DFT results

We ran DFT-r2SCAN on orthorhombic Ca$_{7}$RuN$_{6}$ [Pbcn, No. 60] and found that its effective mass of holes in the a direction is 0.99 m0, its hole mass parallel to the c-axis is 1.5 m0 and its m*$_{h}$,b is 9.4 m0. We ran DFT-r2SCAN on pyrope (Mg$_{3}$Al$_{2}$Si$_{3}$O$_{12}$) and found that its cell parameter a is 11.438 Å. In the lab, it shows a = 11.457 Å (diffraction). We ran DFT-r2SCAN on largely disordered CuNb on a-Al$_{2}$O$_{3}$, with 7 interfacial O atoms per nm² (remark: a learned potential made the glass) and found that its work function of the separated electrode is 4.669 eV. We ran DFT-HSE06 on tetragonal MgAu$_{4}$P$_{2}$ [P4$_{2}$/mnm, No. 136] (remark: doubtful: it includes the strain energy of another functional's geometry) and found that its E$_{f}$ is -0.04 eV per atom. We ran DFT-r2SCAN on tetragonal Mo$_{5}$Si$_{3}$(110) and found that its workfunction is 4.78 eV. When orthorhombic V$_{2}$MoO$_{8}$(010) on a tetragonal BaTiO$_{3}$(110) substrate is calculated with r2SCAN+rVV10, the minimum atom–atom distance between film and substrate is 1.79 Å. We ran DFT-r2SCAN on tetragonal CaMnCoP$_{2}$ [I$\bar{4}$m2, No. 119] and found that its per-atom electron population of the occupied Mn(3d) states is 5.8, its centre of gravity of the occupied Mn 3d states with respect to the Fermi energy is -3.24 eV, its per-atom electron population of the occupied Co(3d) states is 7.9, its centre of gravity of the occupied Co 3d states with respect to the Fermi energy is -2.47 eV, its per-atom electron population of the occupied P(3p) states is 4.1 and its centre of gravity of the occupied P 3p states with respect to the Fermi energy is -4.37 eV. We ran DFT-r2SCAN on YMn2GaC [Cmcm] and found that its per-atom electron population of the occupied Y(4d) states is 2.1, its per-atom electron population of the occupied Mn(3d) states is 5.6, its centre of gravity of the occupied Mn 3d states with respect to the Fermi energy is -2.82 eV, its per-atom electron population of the occupied Ga(4s) states is 1.3, its centre of gravity of the occupied Ga 4s states with respect to the Fermi energy is -7.15 eV and its per-atom electron population of the occupied Ga(4p) states is 2.7. We ran r2SCAN+rVV10 on monoclinic PdSb$_{2}$S$_{4}$ [P2$_{1}$/c, No. 14] and found that its minimum palladium–sulfur bond distance d$_{min}$ is 2.33 Å and its minimum antimony–sulfur bond distance d$_{min}$ is 2.50 Å. We ran DFT-r2SCAN on orthorhombic SrYAgSe$_{2}$S [Cmcm, No. 63] and found that its energy separation ΔE to the next valence band is 0.00 eV. We ran r2SCAN with HSE06's shift on amorphous HfO$_{2}$–Al$_{2}$O$_{3}$–ZrO$_{2}$ (46.3 mol% HfO$_{2}$, 22 mol% Al$_{2}$O$_{3}$, 31.7 mol% ZrO$_{2}$) (remark: a learned potential made the glass) and found that its theoretical Tauc gap is 5.364 eV and its refractive index at 633 nm is 1.992. We ran r2SCAN+rVV10 on Pb3Se2Br2 [C2/m] and found that its b-axis electron effective mass is 0.17 m0, its electron eff. mass (11° off the (100) normal) is 0.28 m0 and its m$_{e}$* at 11° from c is 1.3 m0. We ran DFT-HSE06 on rhombohedral Li$_{3}$CuF$_{6}$ [R3, No. 146] (lattice parameters set to Li$_{3}$AgF$_{6}$ values) (remark: doubtful: the cells may be in different spin or electronic states, so their differences needn't come from the stated change) and found that its theoretical band gap is 3.91 eV. We ran r2SCAN+rVV10 on Tl2CeSb2S6 [C2/m] and found that its E above hull is 68 meV per atom, its cohesive energy is 3.81 eV per atom, its mass density is 5.33 g/cm³ and its DFT+SOC formation energy is -0.771 eV per atom. We ran r2SCAN+rVV10 on amorphous Si76Al16Sr8 oxide (remark: a learned potential made the glass) and found that its ρ is 2.465 g/cm³, its modulus of elasticity in tension is 69.876 GPa, its average cation coordination is 4.202, its average bond length is 1.768 Å and its formation energy relative to the pure elements is -3.029 eV per atom. We ran r2SCAN+U on Ca2MnNbO6 [P21/m] and found that its hole effective mass at 5° from the a axis is 2.9 m0, its m*$_{h}$,b is 7.0 m0 and its effective mass of holes at 5° to the ab-plane normal is 31 m0. We ran DFT-PBEsol on hexagonal Y$_{3}$Ni$_{2}$CuAl$_{3}$ [P$\bar{6}$2m, No. 189] and found that its lowest optical-branch frequency at the BZ center (negative for an imaginary mode) is 118.2 cm^-1, its phonon-limited basal-plane resistivity at room temperature is 50.63 uOhm cm, its 300 K lattice-scattering resistivity along c is 18.09 uOhm cm, its total EPC strength λ is 0.408 and its electron mean free path at room temperature is 4.736 nm. When amorphous Ti$_{55}$Ta$_{30}$Cu$_{15}$ (at.%) is calculated with DFT-r2SCAN (remark: a learned potential made the glass; some cells are partly ordered), the harmonic lattice specific heat C$_{V}$ at 100 K is 0.179 J/(g K), the harmonic lattice specific heat C$_{V}$ at 150 K is 0.223 J/(g K), the harmonic lattice specific heat C$_{V}$ at 200 K is 0.244 J/(g K), the harmonic lattice specific heat C$_{V}$ at 250 K is 0.255 J/(g K), the harmonic lattice specific heat C$_{V}$ at room temperature is 0.261 J/(g K) and the harmonic lattice specific heat C$_{V}$ at 400 K is 0.268 J/(g K). We ran DFT-r2SCAN on SrPdIn2Si [I4mm] and found that its plasma energy is 5.17 eV, its Fermi velocity v$_{F}$ (rms) is 8.14 ×10⁵ m/s, its resistivity–mean free path product (ρλ) is 15.2 ×10⁻¹⁶ Ω m², its smallest intraband plasma frequency is 5.04 eV, its maximum plasma energy ħω_p is 5.23 eV and its figure of merit ρλ along the optimal transport axis is 15.1 ×10⁻¹⁶ Ω m². When a vacancy on the Te sublattice ($\mathrm{V_{Te}}$) in monoclinic Bi$_{2}$TeO$_{6}$ [P2$_{1}$/c, No. 14] (equilibrated with the crystal's decomposition phases) is calculated with r2SCAN with HSE06 band edges, the defect formation energy ΔH$_{D}$,q (q = +1, E$_{F}$ = E$_{V}$) is 2.90 eV, the defect formation energy ΔH$_{D}$,q (q = -1, E$_{F}$ = E$_{V}$) is 6.77 eV, the defect formation energy ΔH$_{D}$,q (q = -2, E$_{F}$ = E$_{V}$) is 8.51 eV and the defect formation energy ΔH$_{D}$,q (q = -3, E$_{F}$ = E$_{V}$) is 10.66 eV. When monoclinic Pb$_{5}$SnTe$_{6}$ [C2/m, No. 12] (under biaxial strain of +0.75% in the (100) plane) is calculated with DFT-HSE06, the theoretical band gap is 0.89 eV. We ran r2SCAN with HSE06 band edges on the Nb$_{2}$AlC/GaAs(001) metal-semiconductor junction (remark: this method failed its lab check) and found that its n-SBH is 0.51 eV and its p-SBH is 0.71 eV. When orthorhombic SrCaPd$_{2}$O$_{6}$ [Amm2, No. 38] is calculated with DFT-PBEsol, the lowest optical-branch frequency at the BZ center (negative for an imaginary mode) is 116.7 cm^-1. When monoclinic BaPdIn [C2/m, No. 12] is calculated with DFT-r2SCAN, the 44 component of the elastic stiffness tensor in Voigt notation is 18.0 GPa, the 55 component of the elastic stiffness tensor in Voigt notation is 14.7 GPa, the 66 component of the elastic stiffness tensor in Voigt notation is 27.8 GPa, the 15 component of the elastic stiffness tensor in Voigt notation is 7.7 GPa, the 25 component of the elastic stiffness tensor in Voigt notation is 9.1 GPa and the 35 component of the elastic stiffness tensor in Voigt notation is -9.8 GPa. We ran the study of a defect in DD-RSH-CAM (with r2SCAN's lattice and size correction) on a H interstitial ($\mathrm{H_{i}}$) in rhombohedral Be$_{4}$Si$_{3}$BC$_{3}$N [R3m, No. 160] and found that its DD-RSH-CAM donor ionization energy is 1.00 eV, its defect acceptor ionization energy E$_{A}$ − E$_{V}$ from DD-RSH-CAM is 0.45 eV and its depth of the deepest CTL from the closest band edge (DD-RSH-CAM functional) is 0.45 eV. When cubic ScRhTe [F$\bar{4}$3m, No. 216] is calculated with DFT-r2SCAN, the magnetic moment is 0.00 μB/atom. We ran DFT-r2SCAN on tetragonal Y$_{4}$ZrAg$_{5}$ [P4/mmm, No. 123] and found that its Fermi-level DOS projected onto Y 4d orbitals (per eV per Y atom) is 0.74, its Fermi-level DOS projected onto Zr 4d orbitals (per eV per Zr atom) is 0.93 and its Fermi-level DOS projected onto Ag 4d orbitals (per eV per Ag atom) is 0.054. We ran DFT-r2SCAN on NiAs-type ScTe [P63/mmc] (-1.6% uniaxial strain along [11-20]) and found that its density of states within about 0.2 eV of the Fermi energy is 0.768 states/eV per atom, its mean Fermi velocity ⟨v$_{F}$⟩ is 3.089 10⁵ m/s, its strain energy per atom is 1.281 meV per atom and its uniaxial stress σ (positive in tension) is -1.118 GPa. We ran DFT-r2SCAN on monoclinic InGaSnO$_{5}$ [P2/m, No. 10] and found that its optical dielectric constant is 3.80, its lattice contribution to the static dielectric constant is 5.97, its refractive index (RI) is 1.95, its refractive index anisotropy (Δn) is 0.089, its sub-bandgap reflectance is 0.104 and its electronic polarizability is 11.8 Å³ per formula unit. When rhombohedral CaSbSe$_{3}$ [R$\bar{3}$, No. 148] (lattice parameters set to CaSbS$_{3}$ values) is calculated with N12, the hole conductivity effective mass (directional harmonic mean) is 1.046 m0. When monoclinic In$_{2}$Al$_{4}$N$_{3}$P$_{3}$ [Cm, No. 8] is calculated with MACE-MPA-0 (machine-learned potential), the compression modulus is 102 GPa. When trigonal PbCoOsO$_{6}$ [P312, No. 149] is calculated with r2SCAN+U, the average Bader charge of Pb is 1.63 e, the average Bader charge of Co is 1.55 e, the average Bader charge of Os is 2.67 e and the average Bader charge of O is -0.98 e.